DFT results

| Compound | Symmetry | System | lab value | Functional | Remark | Result |
|---|---|---|---|---|---|---|
| Al<sub>2</sub>Cs<sub>3</sub>F<sub>9</sub> | P6<sub>3</sub>/mmc | - | - | r2SCAN meta-GGA | - | static ε<sub>r</sub> 6.3 |
| YLa<sub>4</sub>C<sub>10</sub> | Fmmm | - | - | r2SCAN meta-GGA | - | unscreened plasma energy of the conduction electrons 5.56 eV; smallest eigenvalue of the unscreened plasma frequency tensor 4.81 eV; lowest plasmon energy 2.81 eV; photon-energy span of the clear window above the plasmon 0.16 eV; quasi-static Q<sub>LSPR</sub> (−ε<sub>1</sub>/ε<sub>2</sub>) at 633 nm 5.8; solar absorptance of an opaque sample 25 % |
| ZnAg<sub>3</sub>F<sub>7</sub> | Cm | - | - | r2SCAN meta-GGA | - | Zn–F nearest-neighbor distance 1.99 Å; Ag–F nearest-neighbor distance 2.08 Å |
| SnO (001)/ZnGa<sub>2</sub>S<sub>4</sub> (100) | - | - | - | r2SCAN+rVV10 | - | separation work 0.209 J m⁻²; minimum interfacial distance 3.56 Å; interface dipole potential step ΔV -0.121 eV |
| RbBi2 | Fd-3m | - | - | r2SCAN+rVV10 | - | plasma frequency 6.54 eV; r.m.s. Fermi speed 12.1 ×10⁵ m/s; bulk resistivity × electron mean free path 14.4 ×10⁻¹⁶ Ω m² |
| IrSc<sub>3</sub> | Cmcm | - | - | r2SCAN meta-GGA | - | Sc 3d partial density of states at the Fermi level per eV per Sc atom 0.94; Ir 5d partial density of states at the Fermi level per eV per Ir atom 0.20 |
| MgMnSe<sub>2</sub>O<sub>8</sub> | I-4m2 | - | - | r2SCAN+U | - | average Bader volume per Mg atom 5.1 Å3; average Bader volume per Mn atom 9.4 Å3; average Bader volume per Se atom 7.9 Å3; average Bader volume per O atom 13.9 Å3 |
| La2MgPd3Si4 | P-4m2 | - | - | r2SCAN meta-GGA | - | plasma frequency 4.43 eV; r.m.s. Fermi speed 6.45 ×10⁵ m/s; bulk resistivity × electron mean free path 16.5 ×10⁻¹⁶ Ω m²; lowest plasma frequency ω<sub>p</sub> 2.74 eV; highest plasma frequency ω<sub>p</sub> in any direction 5.07 eV; ρλ product along the best axis 12.8 ×10⁻¹⁶ Ω m² |
| K<sub>4</sub>RbCsO<sub>2</sub>Cl<sub>2</sub> | P4/m | - | - | DFT (PBEsol) | doubtful | hole conductivity effective mass (directional harmonic mean) 0.839 m_e |
| RuCa<sub>6</sub>Sb<sub>2</sub> | P-62m | 99Ru Mössbauer spectrum | - | r2SCAN+rVV10 | - | isomer shift at Ru nuclei with respect to a metallic Ru absorber -0.12 mm/s; Mössbauer quadrupole coupling of ruthenium 0.61 mm/s; main component V<sub>zz</sub> of the EFG tensor at Ru 7.92 ×10²¹ V/m²; electric field gradient asymmetry η at the ruthenium nucleus 0.00 |
| Y2IrPdIn4 | Amm2 | - | - | r2SCAN meta-GGA | - | optical reflectivity R at 450 nm 47 %; optical reflectivity R at 550 nm 49 %; optical reflectivity R at 633 nm 54 %; optical reflectivity R at 650 nm 54 % |
| YP<sub>3</sub>O<sub>9</sub> | P2<sub>1</sub>/m | (10-1) face, 2 O termination above 2 O | - | r2SCAN meta-GGA | - | shift of the outer O atoms toward the vacuum, relative to the slab midplane 0.18 Å |
| Rb3ReO5 | P-1 | - | - | r2SCAN0 | - | static ε<sub>r</sub> 6.4 |
| Fe<sub>4</sub>ZrHf<sub>2</sub>Si<sub>4</sub> | Immm | - | - | r2SCAN meta-GGA | - | N(E<sub>F</sub>) 0.44 per eV per atom |
| Al<sub>3</sub>MgY<sub>4</sub> | P4/mmm | - | - | r2SCAN meta-GGA | - | incompressibility 61 GPa |
| Ni<sub>2</sub>Ge deposited on InGaAs<sub>2</sub> (001) | - | - | - | r2SCAN with HSE06 band edges | this method failed a lab check: a barrier's change between two contacts on one III–V crystal; this method failed a lab check: a barrier's change between two nitrides or other such compounds on Si or Ge | electron Schottky barrier 0.14 eV; hole Schottky barrier 0.38 eV |
| VGeSb | I4mm | - | - | PET-OMAD-S (machine-learned potential) | - | lowest zone-center optical phonon frequency (negative if imaginary) 140.6 cm⁻¹ |
| CaCrF6 | Fm-3m | - | CaCrF6 (R-3): volume 14.54 Å³/atom (diffraction) | DFT (PBEsol) | - | volume 16.7 A^3/atom |
| non-crystalline hafnium silicon oxynitride (Hf<sub>0.73</sub>Si<sub>0.27</sub>O<sub>0.839</sub>N<sub>0.774</sub>) | - | - | - | r2SCAN+rVV10 | a learned potential made the glass; this method failed its lab check; its conductivities tend to be low | thermal conductivity at 300 K from Allen-Feldman theory 0.736 W/(m·K); thermal diffusivity κ/(ρc) at 300 K 0.313 mm²/s |
| Co<sub>6</sub>Mn<sub>4</sub>CrVB<sub>6</sub> | Pm | (30-1) face | - | r2SCAN meta-GGA | - | surface energy 3.15 J m⁻² |
| InCrO2 | R-3m | +1% biaxial strain in the (11-20) plane | - | HSE06 hybrid DFT | - | lowest zone-center optical phonon frequency (negative if imaginary) 70.70 cm⁻¹ |
| TlCu<sub>6</sub>Pt | P-6m2 | - | - | DFT (PBEsol) | doubtful | N(E) within ~0.2 eV of E<sub>F</sub> 0.325 states/eV per atom |
| AlBa<sub>2</sub>Si<sub>3</sub> | Imm2 | - | - | PET-OMat-S (machine-learned potential) | - | volume 26.5 A^3/atom |
| RhCo<sub>7</sub> | P-6m2 | - | - | r2SCAN meta-GGA | - | real part of the dielectric constant at a wavelength of 633 nm -6.3; optical dielectric constant (imaginary part, 633 nm) 37 |
| GaIn<sub>7</sub>Fe<sub>6</sub>O<sub>21</sub> | Pm | - | - | r2SCAN+U | - | shear modulus 76 GPa; tensile modulus 200 GPa |
| β-HgS | F-43m | uniaxial strain ∥ [001]: -1% | HgS (F-43m): optical gap 0.54 eV (film, absorption edge from transmission and reflection) | HSE06 hybrid DFT | - | computed energy gap 0.39 eV |
| Ruddlesden-Popper Ba2ZrO4 | I4/mmm | - | - | r2SCAN meta-GGA | without LO-TO splitting | highest phonon wavenumber at q = 0 (without LO–TO splitting) 533 cm⁻¹ |
| InPd<sub>2</sub>Zr<sub>2</sub>Sb | I-42d | calculated at 600 K | - | r2SCAN meta-GGA | - | phonon thermal conductivity in the a direction inside one 100 nm grain 3.9 W/(m·K); single-grain lattice thermal conductivity κ<sub>l</sub> (b axis, 100 nm grain) 3.9 W/(m·K); intragrain lattice thermal conductivity along c for a grain size of 100 nm 3.7 W/(m·K) |
| BiAu<sub>2</sub>BaSb | P4/nmm | - | - | r2SCAN+rVV10 | - | average interband ε₂ between 800 and 2500 nm 19 |
| SiO<sub>2</sub> | I-42d | calculated at 600 K | - | r2SCAN meta-GGA | - | isochoric volumetric heat capacity 2.30 MJ/(m³ K) |
| BiSbTe<sub>3</sub> | P2/m | substitutional Ti impurity at the Bi site, optimal growth conditions for forming the defect | - | r2SCAN+rVV10 with HSE06 band edges | - | formation energy for E<sub>F</sub> in the middle of the band gap 0.66 eV |
| CsYZnTe3 | Cmcm | (010) surface | - | RPBE | relaxed again to a volume 9% larger than its try's | H adsorption energy (RPBE) 1.61 eV |